## Mn2FeZn [P4/nmm]
DFT (r2SCAN) results
largest atomic moment: 3.71 μB
magnetisation: 0.00 T
size of the spin polarisation at Fermi level: 0.0 %
lead of parallel spins over the best other order: -79 meV per magnetic atom

## wurtzite AlN [P63mc], +3% uniaxial strain along [1-100]
MEAM (force field) results
volume: 11 Å³/atom
expt.: unstrained AlN (P63mc): volume 10.43 Å³/atom (diffraction)

## Cd3MnSe4 [Pmm2]
DFT-PBE results
hole mass (harmonic mean over directions): 0.315 m_e
largest spin moment on one atom: 4.566 μB

## InGaAlP3 [P3m1], +2.4% uniaxial strain along [0001], other dimensions held
r2SCAN+D3(BJ) results
hole mass (harmonic mean over directions): 0.272 m_e
energy relative to the unstrained cell: 6.281 meV/atom
uniaxial stress, positive in tension: 3.911 GPa

## TaMoS4, point defect Sb_Mo in a sheet, 16.7% Sb
DFT-PBEsol results
work function: 5.8 eV

## Y2BP7O22 [R3c]
DFT (r2SCAN) results
calculated band gap: 6.5 eV

## HfVGe [I4/mmm]
r2SCAN+rVV10 results
net magnetic moment: 0.0 μB/atom

## CsMnWBr6 [F-43m]
hybrid DFT (HSE06) results
calculated band gap: 1.9 eV

## rock-salt YS [Fm-3m], -0.8% biaxial strain in the (001) plane
DFT-PBEsol results
resistivity times mean free path, ρλ (in the basal plane): 9.498 10⁻¹⁶ Ω m²
resistivity times mean free path, ρλ (along c): 9.795 10⁻¹⁶ Ω m²
energy relative to the unstrained cell: 2.366 meV/atom
mean in-plane stress, positive in tension: -2.386 GPa

## ZnIn2 [Fm-3m]
DFT (r2SCAN) results
lowest optical phonon at the zone centre (negative if imaginary): 100.9 cm⁻¹
electron-phonon coupling constant λ: 0.568
electrons' mean free path at 300 K: 11.27 nm

## SnGeSeTe [Cm]
PET-OMat-S (machine-learned potential) results
remark: doubtful: the cell is unstable against strain in DFT
shear modulus (Hill average): 14.09 GPa
Young's modulus (Hill average): 36.40 GPa
Poisson's ratio (Hill average): 0.291
longitudinal speed of sound in a polycrystal: 2.880 km/s
transverse speed of sound in a polycrystal: 1.562 km/s
elastic Debye temperature: 169.7 K

## zinc blende ZnSe [F-43m], at 1.5 GPa
Stillinger-Weber (force field) results
volume: 22 Å³/atom
expt.: ZnSe (F-43m) at ambient pressure: volume 22.76 Å³/atom (diffraction)